Computed values

Q: What does r2SCAN+U give for UCsBr<sub>5</sub> (space group C2/c)?
A: The shortest U–Br distance is 2.72 Å and the shortest Cs–Br distance is 3.68 Å.

Q: What does PBEsol+DMFT give for Pd<sub>3</sub>SeS<sub>5</sub> (space group R3) (-1% biaxial strain in the (0001) plane)?
A: The calculated bandgap is 0.00 eV.

Task: estimate the PET-MAD-S 1.6 (machine-learned potential) result for AlSb<sub>3</sub>S<sub>2</sub>Se<sub>4</sub> (space group Cm).
Answer: ΔE<sub>f</sub> -0.38 eV per atom

Task: estimate the r2SCAN meta-GGA result for ordered Ba<sub>0.5</sub>Ca<sub>0.5</sub>Pt (space group P-6m2).
Answer: N(E<sub>F</sub>) with SOC 0.31 per eV per atom

Q: What does r2SCAN meta-GGA give for PtNi (space group Cmcm)?
A: The average imaginary part of the interband relative permittivity (800–2500 nm) is 51.

Task: estimate the r2SCAN meta-GGA result for SnSrGeO<sub>5</sub> (space group C2/c).
Answer: density of states effective mass for electrons 0.35 m0, conduction-band effective DOS at 300 K 5.2e+18 per cm³, spacing of the two lowest CBs 2.65 eV, effective mass (holes) 3.4 m0, DOS effective mass m*<sub>DOS</sub> (holes) 8.3 m0 and effective density of states in the valence band at 300 K 6e+20 per cm³

Q: What does r2SCAN meta-GGA give for a random solid solution of Sc<sub>0.125</sub>Y<sub>0.875</sub>VO<sub>4</sub> (space group I4<sub>1</sub>/amd)?
A: The mean first-shell distance R for Sc–O pairs is 2.28 Å and the mean first-shell distance R for Y–O pairs is 2.36 Å.

Q: What does r2SCAN meta-GGA give for CsCl-type GaNi?
A: The volume per atom is 11.9 A^3/atom.
As measured, it has a volume of 12.02 Å³/atom (diffraction).

Q: What does r2SCAN meta-GGA give for SnAg<sub>2</sub>YS<sub>4</sub> (space group P2/m)?
A: The C<sub>46</sub> is -4.3 GPa.

Task: estimate the HSE06 with spin–orbit coupling result for hole-type charge carriers in GaZnAsS (space group R3m).
Answer: thermopower at 300 K for a doping level of 1e+18 cm⁻³ 369 uV/K, thermopower at 300 K for a doping level of 1e+19 cm⁻³ 189 uV/K, thermopower at 300 K for a doping level of 1e+20 cm⁻³ 84 uV/K and thermopower at 300 K for a doping level of 1e+21 cm⁻³ 34 uV/K

Task: estimate the r2SCAN meta-GGA result for RhLaSi<sub>3</sub> (space group I4mm).
Answer: phonon energy at which the cumulative resistivity at 77 K reaches 50% of its total 17 meV

Task: estimate the r2SCAN+U result for the (100) surface of Ca2Ni3O8 (space group C2/m) (ending in Ca over 4 O).
Answer: tensile surface stress τ averaged over in-plane directions -0.9 N/m

Task: estimate the vdW-DF-cx result for beta-pyrochlore Os<sub>2</sub>KO<sub>6</sub>.
Answer: ΔE<sub>f</sub> -1.27 eV per atom

Q: What does HSE06 with spin–orbit coupling give for conduction electrons in SnZnCu<sub>2</sub>SeS<sub>3</sub> (space group P1)?
A: The thermopower at 600 K for a doping level of 1e+18 cm⁻³ is -358 uV/K, the thermopower at 600 K for a doping level of 1e+19 cm⁻³ is -176 uV/K and the thermopower at 600 K for a doping level of 1e+20 cm⁻³ is -79 uV/K.

Q: What does SevenNet-l3i5 (machine-learned potential) give for ordered Cd<sub>0.2</sub>Hg<sub>0.8</sub>Se<sub>0.2</sub>Te<sub>0.8</sub> (space group Imm2)?
A: The volume per atom is 35.6 A^3/atom.

Q: What does r2SCAN meta-GGA give for a (1 0 1)-oriented NiFe<sub>3</sub> surface (space group P4/mmm)?
A: The surface energy σ is 2.51 J/m².